We ran r2SCAN meta-GGA on Rh2ZnGe (Fm-3m) and found that its calculated band gap is 0.0 eV. We ran HISS on Ti2Mo2C3 (C2/m) (fixed Ti2Cr2C3 cell) and found that its calculated band gap is 0.0 eV. When CrFeP (P21/m) is calculated with HSE06 hybrid DFT, the calculated band gap is 0.0 eV. When Lu2Si2O7 (P21/c) is calculated with r2SCAN meta-GGA, the calculated band gap is 5.5 eV. Experimentally, Lu2Si2O7 (C2/m) has an optical gap of 7.15 eV (10 K, exciton peak in synchrotron VUV luminescence excitation). We ran vdW-DF3-opt1 on Ti3Ni4Ge4 (Immm) (biaxial ε_∥ = +0.5%, (001) plane) and found that its calculated band gap is 0.0 eV. When LiZnGe (F-43m) is calculated with DFT (PBEsol), the calculated band gap is 0.0 eV. When Na3NpF7 (Cm) is calculated with r²SCAN+U, the calculated band gap is 2.7 eV. When SnS (Imm2) is calculated with HSE06 hybrid DFT (remark: doubtful), the calculated band gap is 0.3 eV. Experiment gives SnS (Pnma) a band gap of 1.08 eV (300 K, optical absorption). When CdHgSeTe (P3m1) is calculated with r²SCANh, the calculated band gap is 0.3 eV. We ran M06-SX on B5P4Sb (Imm2) and found that its calculated band gap is 1.2 eV. We ran r2SCAN meta-GGA on Y3Zr2Sn2Sb (I4/mmm) and found that its calculated band gap is 0.0 eV. We ran r2SCAN meta-GGA on WMo (Imma) and found that its calculated band gap is 0.0 eV. We ran HSE06 hybrid DFT on Y4GePTe2 (P2/m) and found that its calculated band gap is 0.0 eV. When Li2CdSiTe4 (I-42m) is calculated with HSE06 hybrid DFT, the calculated band gap is 2.1 eV. When RhAu (P4/mmm) (spin-unpolarized) is calculated with r²SCAN+rVV10, the calculated band gap is 0.0 eV. We ran HSE06 hybrid DFT on BaCa4Te3Se2 (Cm) (+2.4% biaxial strain in the (010) plane) and found that its calculated band gap is 2.3 eV.